CuC3Te (P-3m1) by r²SCAN+rVV10 -> atomic volume 16 Å^3/atom
Heusler ScPt2In by PET-OMat-S (machine-learned potential) -> atomic volume 18 Å^3/atom
ordered InI0.5Br0.5 (Amm2) by r²SCAN+rVV10 -> atomic volume 34 Å^3/atom
Cs2RbNpO5 (Cmcm) by DFT-r2SCAN -> atomic volume 22 Å^3/atom
Pa3RhPt2P3 (P-6m2) by DFT-r2SCAN -> atomic volume 19 Å^3/atom
antifluorite dimagnesium silicide by WC -> atomic volume 22 Å^3/atom [measured: volume = 21.22 Å³/atom (diffraction)]
HfReTc (Imma) by DFT-r2SCAN -> atomic volume 17 Å^3/atom
tetragonal potassium azide (I4/mcm) by r²SCAN+rVV10 -> atomic volume 16 Å^3/atom [measured: volume = 16.62 Å³/atom (diffraction)]
cubic titanium monocarbide, at 3 GPa by GFN1-xTB (tight binding) -> atomic volume 10 Å^3/atom [measured: TiC (Fm-3m) at ambient pressure: volume = 10.13 Å³/atom (diffraction)]
CdZnSe2 (P-4m2), -2% uniaxial strain along [001] by PBE+D3 -> atomic volume 26 Å^3/atom
Yb2MgF6 (P21/c) by DFT-r2SCAN -> atomic volume 13 Å^3/atom
LiBiSe2 (R-3m) by DFT-PBEsol -> atomic volume 23 Å^3/atom
aluminium antimonide (AlSb) (F-43m) by optB88-vdW -> atomic volume 30 Å^3/atom [measured: volume = 28.86 Å³/atom (diffraction)]
SrPbO2 (C2/c) by DFT-r2SCAN -> atomic volume 18 Å^3/atom
LaFe2Ge2 (I4/mmm) by DFT (LDA) -> atomic volume 16 Å^3/atom
Y7Fe6Co16 (Fm-3m) by DFT-r2SCAN -> atomic volume 15 Å^3/atom
Cs2KNiF6 (I4/mmm) by r²SCAN+U -> atomic volume 18 Å^3/atom
KNd2NiO5 (P21/c) by r²SCAN+U -> atomic volume 14 Å^3/atom
Sc3FeC4 (Immm) by DFT-r2SCAN -> atomic volume 11 Å^3/atom [measured: volume = 11.16 Å³/atom (293 K, diffraction)]
BaAu2 (P6/mmm) by PW91 -> atomic volume 29 Å^3/atom [measured: volume = 27.44 Å³/atom (diffraction)]
Na2Cu2ZnTe3 (Imm2) by DFT-r2SCAN -> atomic volume 24 Å^3/atom
ordered Hf0.5Ti0.5N (P-6m2) by DFT-PBEsol -> atomic volume 10 Å^3/atom
MgIrSn4 (I4/mcm) by DFT-r2SCAN -> atomic volume 22 Å^3/atom
wurtzite cadmium(II) selenide (P63mc), at 1 GPa by DFT (LDA) -> atomic volume 27 Å^3/atom [measured: CdSe (P63mc) at ambient pressure: volume = 28.05 Å³/atom (diffraction)]
KTaWO6 (Cm) by DFT-r2SCAN -> atomic volume 13 Å^3/atom
CsLuTe2 (R-3m) by DFT-r2SCAN -> atomic volume 38 Å^3/atom
BAlN2 (P-4m2) by DFT (LDA) -> atomic volume 8 Å^3/atom
LiCaCd (Imm2) by DFT-r2SCAN -> atomic volume 26 Å^3/atom
ScAg2 (I4/mmm) by DFT-r2SCAN -> atomic volume 19 Å^3/atom
CuAs (P63/mmc) by r²SCAN+rVV10 -> atomic volume 16 Å^3/atom
CrB-type CaSi (Cmcm) by DFT (LDA) -> atomic volume 22 Å^3/atom [measured: volume = 24.22 Å³/atom (diffraction)]
defect chalcopyrite cadmium indium selenide by PBE+D3(BJ) -> atomic volume 29 Å^3/atom